Zn4AgPt3Ca2 (No. 115) by DFT (r2SCAN) → formation energy -0.6 eV/atom
W7Ti (No. 229) by DFT (r2SCAN) → density ρ 17.51 g/cc, E_compound − E_competing phases 7 meV per atom, cohesive energy per atom 7.62 eV/atom, total density of states (TDOS) at EF 0.31 per eV per atom
AuBi2TlTe4 (No. 166) by r2SCAN+rVV10 → density ρ 8.82 g/cc, E_compound − E_competing phases 67 meV per atom, cohesive energy per atom 2.86 eV/atom
MgCr2Se4 (Fd-3m) by DFT (r2SCAN) → magnesium phonon band centre 250 cm-1, chromium phonon band centre 224 cm-1, selenium phonon band centre 155 cm-1
CBrN (No. 59), at 2 GPa by HSE06+D3 (remark: without LO-TO splitting) → ω_max(Γ) 2339 cm-1; vs experimental value: CBrN (Pmmn) at ambient pressure: highest zone-centre phonon = 2190 cm⁻¹ (polycrystal, 78 K, Raman)
Pb2KRbCl6 (No. 38) by r2SCAN+rVV10 → calculated band gap 2.9 eV
MgSr5 (No. 12) by DFT (r2SCAN) → shear modulus 8.0 GPa, Young modulus 19.9 GPa, lateral contraction ratio ν 0.25, density ρ 2.53 g/cc, bulk modulus (K) 13.3 GPa, Ranganathan–Ostoja-Starzewski anisotropy index 1.1
MnNbTa2 (No. 123) by DFT (r2SCAN) → mean atoms-in-molecules (AIM) charge on Ta 0.29 e, mean atoms-in-molecules (AIM) charge on Nb 0.11 e, mean atoms-in-molecules (AIM) charge on Mn -0.70 e
Sn5As4S (No. 139) by DFT (r2SCAN) → R(450 nm) 71 %, R(550 nm) 71 %, R(633 nm) 66 %, R(650 nm) 64 %
TaNbFe (Fmmm) by SevenNet-l3i5 (machine-learned potential) → formation energy -0.1 eV/atom
GaMnSbO5 (No. 55), (100) facet by r2SCAN+U → E_surf 0.6 J m⁻²
monoclinic AgK2F4 by DFT (r2SCAN) → energy separation between the spin-up and spin-down valence band maxima 0.44 eV, absolute difference between majority- and minority-spin CBM energies 3.10 eV
Cu3Pd2La2 (No. 12) by DFT (r2SCAN) → imaginary part of the dielectric constant due to interband transitions at 0.5 eV 51, imaginary part of the dielectric constant due to interband transitions at 0.75 eV 47, imaginary part of the dielectric constant due to interband transitions at 1 eV 40, imaginary part of the dielectric constant due to interband transitions at 1.25 eV 28, imaginary part of the dielectric constant due to interband transitions at 1.5 eV 23, imaginary part of the dielectric constant due to interband transitions at 2 eV 15
UBa2Na2O2S4 (No. 2), point defect V_S^{×}, site 2i at 0.32 0.66 0.82, S-rich by DFT (r2SCAN) → formation energy of the unrelaxed defect 3.33 eV, variation of the total magnetic moment 2 μ_B
Zn2Rh3Ta (No. 65) by DFT (r2SCAN) → mean atoms-in-molecules (AIM) charge on Ta 1.56 e, mean atoms-in-molecules (AIM) charge on Rh -0.78 e, mean atoms-in-molecules (AIM) charge on Zn 0.39 e
Co2NiO6 (No. 12) by r2SCAN+U+rVV10 → calculated band gap 1.4 eV
Ga2Ba3N4 (No. 52), at 300 K by DFT (r2SCAN) → median speed of the phonons responsible for heat conduction along the hardest heat-flow direction 1.5 km/s, median lifetime of phonons carrying heat along the worst-conducting direction 9.5 ps
Ni2Mg3La (No. 12) by DFT (r2SCAN) → La 5d orbital occupancy per atom 2.6, EF-referenced center of mass of the occupied La 5d partial DOS -1.99 eV, La 4f orbital occupancy per atom 0.2, EF-referenced center of mass of the occupied La 4f partial DOS -1.41 eV, Ni 3d orbital occupancy per atom 9.0, EF-referenced center of mass of the occupied Ni 3d partial DOS -1.70 eV
Ti2Co3Ga2 (R-3m) by DFT (r2SCAN) → Néel point 107 K
MoWO6 (P4/n) by rev-vdW-DF2 (remark: doubtful) → harmonic mean of the directional hole effective masses 1.868 m₀
SnSr2O4 (No. 64) by DFT (r2SCAN) → formation energy -2.6 eV/atom
Ga5P3Se3 (No. 25) by HLE17 → harmonic mean of the directional hole effective masses 0.823 m₀
tetragonal BiOBr (P4/nmm) by B3LYP (remark: it relaxed far from the starting structure) → formation energy -1.1 eV/atom; vs experimental value: formation enthalpy = -297 kJ/mol
Ta2Bi2SrO9 (No. 36) by r2SCAN+rVV10 → hole mass parallel to the c-axis 2.6 m₀, mh* along b 3.8 m₀